{"compound": "Cs4CeF7", "space_group": "C2/m", "method": "r²SCAN+U", "magnetic moment at the Ce site [μB]": 0.93}
{"compound": "ThCoGe", "space_group": "Cmcm", "method": "DFT (r2SCAN)", "C_abs/V of a small sphere in water (400–700 nm) [μm²/μm³]": 16, "C_abs/V of a small sphere in water (700–1350 nm) [μm²/μm³]": 6.0}
{"compound": "ZrGeO4", "space_group": "I41/a", "system": "Ge vacancy, in the growth that favours it most", "method": "r²SCAN with HSE06 band edges", "charge-state -4 formation energy (E_F at the VB maximum) [eV]": 15.65}
{"compound": "VTaTi2N6", "space_group": "I4/m", "method": "the learned potential PET-OMATPES, at its own relaxed structure and not DFT's", "equilibrium volume predicted by a machine-learned interatomic potential [Å³/atom]": 10.95, "ML-potential energy of formation for structures optimised with the same potential [eV/atom]": -1.219, "machine-learned force field energy above the hull of competing phases at MLFF-optimised geometries [meV atom⁻¹]": 162}
{"compound": "Al2SbAs", "space_group": "I-42d", "method": "HSE06 + SOC", "ratio of a-axis electrical conductivity to relaxation time at 900 K without doping [×10¹⁸ per Ω m s]": 0.00025, "undoped electrical conductivity over relaxation time along the c axis at 900 K [×10¹⁸ per Ω m s]": 0.00023}
{"compound": "chalcopyrite BeSiAs2", "space_group": "I-42d", "method": "r²SCANh", "ε_∞": 9.15, "frequency of the softest optical mode at the Brillouin-zone center [cm⁻¹]": 131, "max. Gamma-point phonon frequency (incl. LO/TO splitting) [cm⁻¹]": 561}
{"compound": "CaCu5-type lanthanum pentanickel", "system": "Zn at the Ni position (Zn(Ni)) (6-fold site), x_Zn = 10%", "method": "LDA (VWN)", "density of states N(E) averaged over approximately E_F ± 0.4 eV [states/eV per atom]": 1.050, "net spin magnetization integrated over the cell [μB]": 0.000, "largest on-site spin moment [μB]": 0.000}
{"compound": "C5H8N2O", "space_group": "P-1", "method": "r²SCAN+rVV10", "stiffness matrix element C11 [GPa]": 25.5, "stiffness matrix element C12 [GPa]": 6.2, "stiffness matrix element C13 [GPa]": 9.4, "stiffness matrix element C22 [GPa]": 24.7, "stiffness matrix element C23 [GPa]": 12.4, "stiffness matrix element C33 [GPa]": 34.2}
{"compound": "Sn2Mg", "space_group": "I4_1/amd", "method": "DFT (r2SCAN)", "nearest-neighbour Mg–Sn distance [Å]": 3.13}
{"compound": "Al5Fe4W", "space_group": "P4/mmm", "method": "DFT (r2SCAN)", "Im ε_inter at ħω = 3 eV": 17, "Im ε_inter at ħω = 5 eV": 12}
{"compound": "Cu3HfS4", "space_group": "P-43m", "method": "PET-OMat-S (machine-learned potential)", "remark": "without LO-TO splitting", "ω_max(Γ) [cm⁻¹]": 385}
{"compound": "La5CaSi12ON21", "space_group": "P1", "method": "an estimate of Ce³⁺'s light (r²SCAN+U ΔSCF and a learned potential's force constants)", "Ce(III) luminescence Stokes shift (est.) [eV]": 0.39, "estimated PL linewidth of each Ce(III) doublet component at T = 300 K [meV]": 266}
{"compound": "Y3PN5", "space_group": "I4/mcm", "method": "DFT (r2SCAN)", "nearest-neighbour P–N distance [Å]": 1.63, "nearest-neighbour Y–N distance [Å]": 2.30}
{"compound": "SrAs2O6", "space_group": "P6_3/mcm", "method": "DFT (r2SCAN)", "average on-site harmonic force constant for strontium [N/m]": 118, "average on-site harmonic force constant for arsenic [N/m]": 598, "average on-site harmonic force constant for oxygen [N/m]": 277}
{"compound": "HgSr4Si", "space_group": "P2_1/m", "method": "DFT (r2SCAN)", "modulus of rigidity (G) [GPa]": 14, "E [GPa]": 36}
{"compound": "AlAgScLa", "space_group": "F-43m", "method": "DFT (r2SCAN)", "Re ε_r at 633 nm wavelength": -1.3, "imaginary part of the dielectric function at 633 nm": 13}
{"compound": "K2AgAs", "space_group": "Cmcm", "method": "r²SCAN+rVV10", "EFG V_zz (As) [×10²¹ V/m²]": -6.84, "η_Q(As)": 0.72, "As quadrupolar coupling constant C_Q (absolute value) [MHz]": 51.4, "highest-frequency As NQR line [MHz]": 27.8}
{"compound": "CsBrF6", "space_group": "R-3", "method": "hybrid DFT (HSE06)", "ε_∞": 2.35, "refractive index": 1.53, "linear birefringence": 0.020, "normal-incidence reflectance below the band gap": 0.044, "optical polarizability [Å³ per formula unit]": 10.6}
{"compound": "AuPd5La8", "space_group": "I-4", "method": "DFT (r2SCAN)", "number of 5d electrons per lanthanum atom in filled states": 2.1, "E_F-referenced center of mass of the occupied La 5d partial DOS [eV]": -1.94, "number of 4f electrons per lanthanum atom in filled states": 0.2, "E_F-referenced center of mass of the occupied La 4f partial DOS [eV]": -2.03, "number of 4d electrons per palladium atom in filled states": 9.2, "E_F-referenced center of mass of the occupied Pd 4d partial DOS [eV]": -3.62}
{"compound": "film of tetragonal Cu2CdGeSe4(103) on tetragonal CuInSe2(103)", "method": "r²SCAN+rVV10", "W_sep [J m⁻²]": 1.25, "shortest distance across the interface [Å]": 2.38, "interfacial dipole [eV]": -0.358}
{"compound": "Np3YNa4Se8", "space_group": "R-3m", "method": "r²SCAN+rVV10", "m_e* in the ab plane [m_0]": 0.42, "effective mass of electrons along the crystallographic c axis [m_0]": 0.70}
{"compound": "aluminum orthoborate (AlBO3)", "space_group": "Cc", "method": "DFT (r2SCAN)", "calculated min. direct gap [eV]": 7.23}
{"compound": "cesium metatitanate (Cs2TiO3)", "space_group": "Cmcm", "method": "hybrid DFT (HSE06)", "calculated min. direct gap [eV]": 5.12}
{"compound": "Ba8Ag2Ge", "space_group": "Cm", "method": "DFT (r2SCAN)", "formation energy per atom [eV/atom]": -0.2}